Reported measurements

InH5NOF4 (P-1, Z = 2, diffraction) by measurement -> volume of the unit cell 225.3 Å³, or 9.39 Å³ per atom
KCrO2 (R-3m, hexagonal axes, Z = 3, diffraction) by measurement -> volume of the unit cell 143.6 Å³, or 11.97 Å³ per atom
C10H8BCl2N2 (P-1, Z = 2, 100 K, diffraction) by measurement -> volume of the unit cell 514.1 Å³, or 11.18 Å³ per atom
C8H12FeKN8 (C2/c, 120 atoms per cell, 193 K, diffraction) by measurement -> volume of the unit cell 1406 Å³, or 11.71 Å³ per atom
HoScO3 (Pnma, 20 atoms per cell, diffraction) by measurement -> volume of the unit cell 245.2 Å³, or 12.26 Å³ per atom
Nb3In (A15, Pm-3n, 8 atoms per cell) by measurement -> volume of the unit cell 148.9 Å³, or 18.61 Å³ per atom
YbS2 (P4/nmm, 6 atoms per cell, diffraction) by measurement -> volume of the unit cell 114.4 Å³, or 19.06 Å³ per atom
Ca3B2O6 (R-3c, hexagonal axes, 66 atoms per cell, diffraction) by measurement -> volume of the unit cell 764.8 Å³, or 11.59 Å³ per atom
GdB6 (CaB6 type, Pm-3m, 7 atoms per cell) by measurement -> volume of the unit cell 69.65 Å³, or 9.95 Å³ per atom
NaAlSi (anti-PbFCl type, tetragonal, P4/nmm, 6 atoms per cell, XRD) by measurement -> volume of the unit cell 125.1 Å³, or 20.85 Å³ per atom
BaMoO4 (scheelite, I41/a, 24 atoms per cell, X-ray diffraction) by measurement -> volume of the unit cell 404.9 Å³, or 16.87 Å³ per atom
NbN (cubic, Fm-3m, 8 atoms per cell, 298 K) by measurement -> volume of the unit cell 84.6 Å³, or 10.58 Å³ per atom
HoAl3 (HoAl3 type, hR20, R-3m, hexagonal axes, Z = 15) by measurement -> volume of the unit cell 1140 Å³, or 18.99 Å³ per atom
GaCo (Pm-3m, 2 atoms per cell, diffraction) by measurement -> volume of the unit cell 23.84 Å³, or 11.92 Å³ per atom
OsS2 (erlichmanite, Pa-3, Z = 4, approximate value) by measurement -> volume of the unit cell 177.5 Å³, or 14.79 Å³ per atom
Li2AgSn (F-43m, 16 atoms per cell, diffraction) by measurement -> volume of the unit cell 281.3 Å³, or 17.58 Å³ per atom
Ti4Ni2O (Fd-3m, Z = 16, diffraction) by measurement -> volume of the unit cell 1454 Å³, or 12.98 Å³ per atom
Ba2GdInSe5 (Cmc21, 36 atoms per cell, 153 K, diffraction) by measurement -> volume of the unit cell 1064 Å³, or 29.57 Å³ per atom
Sm2TeO2 (I4/mmm, 10 atoms per cell, powder X-ray diffraction) by measurement -> volume of the unit cell 201.3 Å³, or 20.13 Å³ per atom
Co2FeGe (Fm-3m, 16 atoms per cell, powder X-ray diffraction) by measurement -> volume of the unit cell 189.4 Å³, or 11.84 Å³ per atom
AlPd (rhombohedral, R-3, 78 atoms per cell, 298 K, hexagonal axes, X-ray diffraction) by measurement -> volume of the unit cell 1115 Å³, or 14.30 Å³ per atom
Al (face-centred cubic, Fm-3m, 4 atoms per cell, 303 K, synchrotron powder XRD) by measurement -> volume of the unit cell 66.34 Å³, or 16.59 Å³ per atom
ScGa2Ni (Cmcm, 16 atoms per cell, diffraction) by measurement -> volume of the unit cell 249.4 Å³, or 15.59 Å³ per atom
LaAl2Ge2 (P-3m1, 5 atoms per cell, diffraction) by measurement -> volume of the unit cell 112.1 Å³, or 22.43 Å³ per atom
GdCuMo2O8 (Pbca, Z = 8, diffraction) by measurement -> volume of the unit cell 1461 Å³, or 15.22 Å³ per atom
Se (A8, P3121, 3 atoms per cell) by measurement -> volume of the unit cell 81.28 Å³, or 27.09 Å³ per atom
NaAl6Fe3Si6B3O30F (R3m, hexagonal axes, Z = 3, diffraction) by measurement -> volume of the unit cell 1568 Å³, or 10.45 Å³ per atom
Eu6Sb6S17 (P212121, Z = 4, 193 K, diffraction) by measurement -> volume of the unit cell 2852 Å³, or 24.58 Å³ per atom
TiOs (B2, Pm-3m, 2 atoms per cell) by measurement -> volume of the unit cell 29.25 Å³, or 14.62 Å³ per atom
BiAsO4 (P21/c, 24 atoms per cell, diffraction) by measurement -> volume of the unit cell 320.5 Å³, or 13.35 Å³ per atom
RbClO3 (KBrO3 type, R3m, hexagonal axes, Z = 3) by measurement -> volume of the unit cell 261.3 Å³, or 17.42 Å³ per atom